orthorhombic BaCeO3 (Pnma): calculated and measured properties

### Density
| source | value | notes |
|---|---|---|
| HSE06 hybrid DFT | 6.39 g/cm³ | calculated |
| r2SCAN meta-GGA | 6.3 g/cm³ | calculated |
| r²SCAN+U | 6.3 g/cm³ | calculated |
| DFT (PBE) | 6.21 g/cm³ | calculated |
| measured | 6.355 g/cm³ | perovskite type, X-ray cell volume |

### Formation energy
| source | value | notes |
|---|---|---|
| HSE06 hybrid DFT | -3.201 eV/atom | calculated |
| DFT (PBE) | -3.164 eV/atom | calculated |
| r²SCAN+U | -3.517 eV/atom | calculated |
| r2SCAN meta-GGA | -3.428 eV/atom | calculated |
| measured | -1690 kJ/mol, or -3.503 eV/atom | formation enthalpy, 298.15 K, solution calorimetry in HCl + KI |

### Heat capacity at 300 K
| source | value | notes |
|---|---|---|
| r²SCAN, quasi-harmonic to first order, at constant pressure, with the electrons' part, if any | 112 J/(K mol BaCeO3) | calculated |
| measured | 114.8 J/(mol K) | heat capacity, polycrystal, 298.15 K, adiabatic calorimetry |